First-principles data

* Cs2AgPuI6 (C2/m): r2SCAN+rVV10 shifted to the HSE06 gap refractive index at long wavelengths 1.95, electronic permittivity 3.80, refractive index at 589 nm 2.01, birefringence at long wavelengths 0.005, birefringence at 589 nm 0.008, onset of direct absorption at 1 per μm 2.83 eV
* TcOF3 (P212121): r2SCAN shifted to the HSE06 gap refractive index at long wavelengths 2.95, electronic permittivity 8.72, birefringence at long wavelengths 1.494, birefringence at 589 nm 0.337, onset of direct absorption at 1 per μm 1.56 eV, computed onset above band gap 0.03 eV
* C6H8CdN10O2 (Fdd2): r2SCAN+rVV10 shifted to the HSE06 gap refractive index at long wavelengths 1.68, electronic permittivity 2.84, refractive index at 589 nm 1.71, birefringence at long wavelengths 0.245, birefringence at 589 nm 0.267, Abbe number 37
* Ba3HfV2O9 (C2): r2SCAN+U shifted to the HSE06 gap refractive index at long wavelengths 2.22, electronic permittivity 4.94, refractive index at 589 nm 2.33, birefringence at long wavelengths 0.035, birefringence at 589 nm 0.096, onset of direct absorption at 1 per μm 2.96 eV
* Sr2CaAl2P4 (C2/m): r2SCAN shifted to the HSE06 gap refractive index at long wavelengths 2.85, electronic permittivity 8.13, refractive index at 589 nm 3.21, birefringence at long wavelengths 0.153, birefringence at 589 nm 0.318, onset of direct absorption at 1 per μm 1.51 eV
* MgPtNpO6 (P-31c): r2SCAN shifted to the HSE06 gap refractive index at long wavelengths 2.37, electronic permittivity 5.62, refractive index at 589 nm 2.49, birefringence at long wavelengths 0.316, birefringence at 589 nm 0.373, Abbe number 15
* ZrVO4 (I41/a): r2SCAN+U shifted to the HSE06 gap refractive index at long wavelengths 2.29, electronic permittivity 5.24, refractive index at 589 nm 2.41, birefringence at long wavelengths 0.108, birefringence at 589 nm 0.056, onset of direct absorption at 1 per μm 2.30 eV
* Cu5MnBr12 (C2/m): r2SCAN+U+rVV10 shifted to the HSE06 gap refractive index at long wavelengths 2.38, electronic permittivity 5.65, refractive index at 589 nm 2.84, birefringence at long wavelengths 0.765, birefringence at 589 nm 1.420, onset of direct absorption at 1 per μm 1.61 eV
* C6H10O3 (P-1): r2SCAN+rVV10 shifted to the HSE06 gap refractive index at long wavelengths 1.70, electronic permittivity 2.87, refractive index at 589 nm 1.74, birefringence at long wavelengths 0.355, birefringence at 589 nm 0.426, Abbe number 19
* CsSrNpCl6 (P-31c): r2SCAN+rVV10 shifted to the HSE06 gap refractive index at long wavelengths 1.59, electronic permittivity 2.53, refractive index at 589 nm 1.61, birefringence at long wavelengths 0.027, birefringence at 589 nm 0.031, Abbe number 44
* YPdScSe3 (Cmcm): r2SCAN shifted to the HSE06 gap refractive index at long wavelengths 3.41, electronic permittivity 11.7, refractive index at 589 nm 4.37, birefringence at long wavelengths 0.093, birefringence at 589 nm 0.657, onset of direct absorption at 1 per μm 0.99 eV
* Y2Co2O7 (R-3): r2SCAN+U shifted to the HSE06 gap refractive index at long wavelengths 2.79, electronic permittivity 7.76, refractive index at 589 nm 3.47, onset of direct absorption at 1 per μm 2.01 eV, computed onset above band gap 0.04 eV, onset of direct absorption at 10 per μm 2.36 eV
* Na2H2Se (C2/c): r2SCAN shifted to the HSE06 gap refractive index at long wavelengths 1.92, electronic permittivity 3.69, refractive index at 589 nm 2.00, birefringence at long wavelengths 0.075, birefringence at 589 nm 0.089, Abbe number 16
* PaHSe2 (R3m): r2SCAN+rVV10 shifted to the HSE06 gap refractive index at long wavelengths 2.97, electronic permittivity 8.79, refractive index at 589 nm 3.47, birefringence at long wavelengths 0.302, birefringence at 589 nm 0.483, onset of direct absorption at 1 per μm 2.45 eV
* La2CoRuO8 (P-1): r2SCAN+U shifted to the HSE06 gap refractive index at long wavelengths 3.14, electronic permittivity 9.85, refractive index at 589 nm 3.70, birefringence at long wavelengths 0.678, birefringence at 589 nm 1.110, onset of direct absorption at 1 per μm 1.18 eV
* columbite CaNb2O6: r2SCAN shifted to the HSE06 gap refractive index at long wavelengths 2.10, electronic permittivity 4.39, refractive index at 589 nm 2.15, birefringence at long wavelengths 0.069, birefringence at 589 nm 0.076, Abbe number 31; vs measured: refractive index 2.19 (along c, immersion in S-Se melts)
* RbGdMo2O8 (P-3m1): r2SCAN shifted to the HSE06 gap refractive index at long wavelengths 1.79, electronic permittivity 3.20, refractive index at 589 nm 1.83, birefringence at long wavelengths 0.041, birefringence at 589 nm 0.042, Abbe number 30
* K3SbSe4 (R3c): r2SCAN+rVV10 shifted to the HSE06 gap refractive index at long wavelengths 2.19, electronic permittivity 4.79, refractive index at 589 nm 2.36, birefringence at long wavelengths 0.001, birefringence at 589 nm 0.002, onset of direct absorption at 1 per μm 2.81 eV
* NaLi2IrCl6 (R3): r2SCAN shifted to the HSE06 gap refractive index at long wavelengths 1.86, electronic permittivity 3.45, refractive index at 589 nm 1.90, birefringence at long wavelengths 0.006, birefringence at 589 nm 0.008, Abbe number 27
* RbNbCl6 (R-3): r2SCAN+rVV10 shifted to the HSE06 gap refractive index at long wavelengths 2.03, electronic permittivity 4.11, refractive index at 589 nm 2.15, birefringence at long wavelengths 0.001, birefringence at 589 nm 0.007, Abbe number 9.7
* Sr2MgIrO6 (Fm-3m): r2SCAN shifted to the HSE06 gap refractive index at long wavelengths 2.49, electronic permittivity 6.18, refractive index at 589 nm 3.32, onset of direct absorption at 1 per μm 2.17 eV, computed onset above band gap 0.79 eV, onset of direct absorption at 10 per μm 2.27 eV
* BaLaAuSe3 (P21/m): r2SCAN+rVV10 shifted to the HSE06 gap refractive index at long wavelengths 2.63, electronic permittivity 6.91, refractive index at 589 nm 2.98, birefringence at long wavelengths 0.113, birefringence at 589 nm 0.156, onset of direct absorption at 1 per μm 1.54 eV
* CuSe6Br2 (P-1): r2SCAN+rVV10 shifted to the HSE06 gap refractive index at long wavelengths 2.96, electronic permittivity 8.78, refractive index at 589 nm 2.94, birefringence at long wavelengths 0.729, birefringence at 589 nm 0.782, onset of direct absorption at 1 per μm 1.25 eV
* CsCrTiF6 (C2): r2SCAN+U shifted to the HSE06 gap refractive index at long wavelengths 1.53, electronic permittivity 2.35, refractive index at 589 nm 1.57, birefringence at long wavelengths 0.041, birefringence at 589 nm 0.064, Abbe number 14
* BaCa2MgCl8 (P2/m): r2SCAN+rVV10 shifted to the HSE06 gap refractive index at long wavelengths 1.68, electronic permittivity 2.82, refractive index at 589 nm 1.70, birefringence at long wavelengths 0.027, birefringence at 589 nm 0.028, Abbe number 46
* Na2Ru(NO)(NO2)4(OH)·2H2O (C2/m): r2SCAN shifted to the HSE06 gap refractive index at long wavelengths 1.82, electronic permittivity 3.31, refractive index at 589 nm 1.89, birefringence at long wavelengths 0.393, birefringence at 589 nm 0.454, Abbe number 15
* Rb3Sr2PaO6 (C2/m): r2SCAN shifted to the HSE06 gap refractive index at long wavelengths 1.79, electronic permittivity 3.19, refractive index at 589 nm 1.81, birefringence at long wavelengths 0.036, birefringence at 589 nm 0.038, Abbe number 41
* Ca4Bi2O9 (P-3c1): r2SCAN shifted to the HSE06 gap refractive index at long wavelengths 1.99, electronic permittivity 3.97, refractive index at 589 nm 2.07, birefringence at long wavelengths 0.058, birefringence at 589 nm 0.066, Abbe number 15
* Mg3CrN4 (Pmn21): r2SCAN shifted to the HSE06 gap refractive index at long wavelengths 2.42, electronic permittivity 5.85, refractive index at 589 nm 2.61, birefringence at long wavelengths 0.018, birefringence at 589 nm 0.030, Abbe number 8.1
* SrCaHgAs2 (Cmc21): r2SCAN+rVV10 shifted to the HSE06 gap refractive index at long wavelengths 3.30, electronic permittivity 10.9, refractive index at 589 nm 3.86, birefringence at long wavelengths 0.063, birefringence at 589 nm 0.131, onset of direct absorption at 1 per μm 0.98 eV
* LaFeIrO6 (P312): r2SCAN+U shifted to the HSE06 gap refractive index at long wavelengths 2.66, electronic permittivity 7.05, refractive index at 589 nm 2.72, birefringence at long wavelengths 0.205, birefringence at 589 nm 0.783, onset of direct absorption at 1 per μm 1.55 eV
* NaCo5S8 (C2/m): r2SCAN shifted to the HSE06 gap refractive index at long wavelengths 3.82, electronic permittivity 14.6, refractive index at 589 nm 4.40, birefringence at long wavelengths 0.432, birefringence at 589 nm 1.137, onset of direct absorption at 1 per μm 1.52 eV